Computed values

| Crystal | Symmetry | Case | Method | Result | lab value |
|---|---|---|---|---|---|
| KH2PO2 | C2/c | - | r2SCAN | single-crystal elastic constant C44 5.9 GPa; single-crystal elastic constant C55 10.6 GPa; single-crystal elastic constant C66 6.6 GPa; single-crystal elastic constant C15 -6.4 GPa; single-crystal elastic constant C25 0.1 GPa; single-crystal elastic constant C35 -3.6 GPa | - |
| FeInO | P4/mmm | - | r2SCAN+rVV10 | unscreened intraband plasma energy 5.29 eV; position of the lowest plasmon resonance 9.99 eV; plasmonic quality factor −ε1/ε2 at 633 nm 0.72; solar absorptivity of the opaque material 31 %; daylight transmittance of a 10 nm film 34 %; interband ε2 averaged over 800–2500 nm 26 | - |
| Hf2TiNbN4 | P3m1 | - | r2SCAN+rVV10 | density of states within about 0.2 eV of the Fermi energy 0.378 states/eV per atom | - |
| NdGaGe2O7 | P21/c | - | r2SCAN+rVV10 | elongation of the equilibrium crystal shape 1.172; equilibrium crystal shape (ECS) flatness 1.2; largest {hkl} Wulff area fraction 22 %; weighted surface energy of the Wulff shape 1.30 J/m²; formation energy of a 5 nm nanoparticle -2.293 eV/atom; Wulff shape sphericity Ψ 0.92 | - |
| SrInSe2 | P4/mmm | - | r2SCAN+rVV10 | B0 51 GPa | - |
| VNbP2 | Pmc21 | on the lattice of VWP2 | N12 | theoretical band gap 0.0 eV | - |
| Rh8CoNi | P2/m | - | PBEsol+SOC | magnetic moment 0.3 μ_B/atom | - |
| Cs2Au2SeS | Amm2 | - | r2SCAN+rVV10 | E_hull 1 meV per atom; E_coh 3.37 eV/atom; D_calc 6.35 g/cm³; energy of formation including the spin-orbit interaction -0.859 eV/atom | - |
| BiGa15N16 | Im-3m | - | r2SCANh | average volume per atom 10 Å^3/atom | - |
| V4Ir2CN | P-3m1 | - | r2SCAN | 3d orbital population per V atom (occupied states) 3.8; centre of gravity of the occupied V 3d states with respect to the Fermi energy -2.91 eV; 5d orbital population per Ir atom (occupied states) 7.9; centre of gravity of the occupied Ir 5d states with respect to the Fermi energy -3.55 eV; 2p orbital population per C atom (occupied states) 3.3; centre of gravity of the occupied C 2p states with respect to the Fermi energy -4.78 eV | - |
| SrGa2O4 | P6322 | - | r2SCAN+rVV10 | average volume per atom 15 Å^3/atom | SrGa2O4 (P21/c): volume = 14.42 Å³/atom (diffraction) |
| TaRhAl2 | P4/mmm | - | r2SCAN | Ta-site Vzz 19.4 ×10²¹ V/m²; (Vxx − Vyy)/Vzz at the Ta site 0.00; magnitude of CQ(Ta) 1485 MHz; position of the highest-frequency peak in the tantalum NQR spectrum 318 MHz; Rh-site Vzz 6.82 ×10²¹ V/m²; (Vxx − Vyy)/Vzz at the Rh site 0.00 | - |